Simulation summary

Calculations on Co3GaC (space group No. 221) with DFT (r2SCAN) yield a mean atomic volume of 10.4 Å³/atom.

With r2SCAN+rVV10, we obtain for Rb2U2S5 (space group No. 64) a mean atomic volume of 25.9 Å³/atom.

With DFT (r2SCAN), we obtain for NiPS (space group No. 14) a mean atomic volume of 15.8 Å³/atom. In experiments on NiPS (P213), the volume is 14.16 Å³/atom (diffraction).

Calculations on Sr16MgGe14ReO48 (space group Fm-3m) with r2SCANh yield a mean atomic volume of 11.1 Å³/atom.

Calculations on PuMoN3 (space group P21/m) with DFT (r2SCAN) yield a mean atomic volume of 15.2 Å³/atom.

With DFT (r2SCAN), we obtain for Zn10Ni3O16 (space group No. 12) a mean atomic volume of 10.1 Å³/atom.

With hybrid DFT (HSE06), we obtain for MgZnGeO4 (space group No. 74) a mean atomic volume of 10.2 Å³/atom.

With hybrid DFT (HSE06), we obtain for NaGdTi2O6 (space group No. 31) a mean atomic volume of 11.1 Å³/atom.

Calculations on LiAgNaTaTe4 (space group P222) with DFT-PBEsol yield a mean atomic volume of 38.7 Å³/atom.

With DFT (r2SCAN), we obtain for GaCrO3 (space group No. 15) a mean atomic volume of 10.5 Å³/atom.

Calculations on Co2ZnSn (space group No. 139) with MACE-MPA-0 (machine-learned potential) yield a mean atomic volume of 13.4 Å³/atom.

With DFT-PBEsol, we obtain for LaFeS3 (space group No. 62) a mean atomic volume of 18.6 Å³/atom.

Calculations on GeBi4Te7 (space group No. 164) ([11-20] axis strained uniaxially by -2.4%) with r2SCAN+rVV10 yield a mean atomic volume of 33.2 Å³/atom.

Calculations on ScFeRu (space group No. 74) with DFT (r2SCAN) yield a mean atomic volume of 15.6 Å³/atom.

Calculations on YF3 (space group No. 165) with r2SCAN+rVV10 yield a mean atomic volume of 11.3 Å³/atom. Experiment gives YF3 (Pnma) a volume of 11.95 Å³/atom (diffraction).

Calculations on CsRbNa2SeS (space group No. 44) with DFT (r2SCAN) yield a mean atomic volume of 30.8 Å³/atom.

With DFT (r2SCAN), we obtain for FePd2Pt (space group No. 123) a mean atomic volume of 14.5 Å³/atom.

Calculations on FeGaO3 (space group No. 8) with r2SCAN+U yield a mean atomic volume of 10.9 Å³/atom.

Calculations on KAgPtF6 (space group P312) (+2% biaxial strain in the (0001) plane) with DFT-PBEsol yield a mean atomic volume of 17.7 Å³/atom.

Calculations on InAl5P2As4 (space group No. 156) (-1.5% equibiaxial strain in (0001)) with DFT-PBEsol yield a mean atomic volume of 22.4 Å³/atom.

With DFT (r2SCAN), we obtain for Nb2Cu (space group No. 129) a mean atomic volume of 16.1 Å³/atom.

Calculations on Th4SiPTe2 (space group No. 10) with r2SCAN+rVV10 yield a mean atomic volume of 28.9 Å³/atom.

With r2SCAN+rVV10, we obtain for Pd4BiSb12 (space group No. 204) a mean atomic volume of 25.2 Å³/atom.

Calculations on Be2SiCN4 (space group I-4) with DFT (r2SCAN) yield a mean atomic volume of 7.2 Å³/atom.